Compound	Space group	Case	Functional	Remark	Result	experimental value
orthorhombic CsK2OI	Cmcm	-	r²SCAN+rVV10	-	crystal density 3.46 g/cc; E_coh per atom 2.81 eV atom⁻¹	-
rhombohedral TaVWC2	R3m	-	DFT (r2SCAN)	-	c33 491.8 GPa; c44 161.2 GPa; intraband plasma frequency ω_p (isotropic average) 5.684 eV; unscreened plasma energy in the basal plane 5.162 eV; intraband plasma energy for polarisation parallel to the c axis 6.605 eV; direction-averaged resistivity scaling figure of merit (ρ_0λ) 7.906 10⁻¹⁶ Ω m²	-
orthorhombic BaHfSe3	Pnma	-	r²SCAN+D3	-	crystal density 6.79 g/cc; energy above the lowest-energy combination of other phases -31 meV/atom	-
hexagonal TlPbLuF6	P-6	-	hybrid DFT (HSE06)	-	calculated bandgap energy 3.89 eV	-
orthorhombic Sc2TiAlC4	Immm	-	DFT (r2SCAN)	-	crystal density 4.02 g/cc; E_coh per atom 6.37 eV atom⁻¹; DOS(E_F) 0.37 per eV per atom	-
wurtzite AlSb	P63mc	-	DFT (PBEsol)	-	harmonic mean of the directional hole effective masses 0.210 m_0; G_VRH 28.51 GPa; isotropic Young's modulus in the Voigt–Reuss–Hill (VRH) scheme 72.71 GPa; c11 95.94 GPa; c12 37.13 GPa	AlSb (F-43m): shear modulus = 31.9 GPa, Young's modulus = 83 GPa (polycrystal, 298 K); AlSb (zincblende, F-43m): hole mass = 0.4 m_e (300 K)
Li2AuF6	C2/m	-	DFT (r2SCAN)	-	heat of formation -2.02 eV atom⁻¹	-
rhombohedral In2Ga2AlAs5	R3m	-	SevenNet-l3i5 (machine-learned potential)	-	minimum optical phonon frequency ω_min at the Γ point (imaginary modes negative) 36.21 cm⁻¹	-
monoclinic RbMn2AlO6	Cm	-	r²SCAN+rVV10	the magnetic order is undecided	largest atomic magnetic moment 2.55 μ_B; saturation magnetisation μ_0M_s 0.50 T; FM stabilisation energy against the most favourable competing order 0.0 meV per magnetic atom	-
trigonal SrIn4As4	P-3m1	-	DFT (PBE)	-	magnetic moment per atom 0.00 μB/atom	-
zinc-blende CdTe	F-43m	+1.5% biaxial strain in the (111) plane	DFT (PBEsol)	-	minimum optical phonon frequency ω_min at the Γ point (imaginary modes negative) 137.1 cm⁻¹; isotropic average of the lattice thermal conductivity tensor at 300 K 6.317 W/(m K); κ_lat ⊥ c at 300 K 6.266 W/(m K); phonon thermal conductivity along the c-axis at 300 K 6.419 W/(m K); directionally averaged lattice thermal conductivity at 300 K without isotope scattering 6.445 W/(m K)	unstrained CdTe (F-43m): thermal conductivity = 6.3 W/(m K), thermal conductivity = 7.5 W/(m K) (300 K)
Nb2RuC	P63/mmc	-	MACE-MPA-0 (machine-learned potential)	-	bulk modulus K 222 GPa	-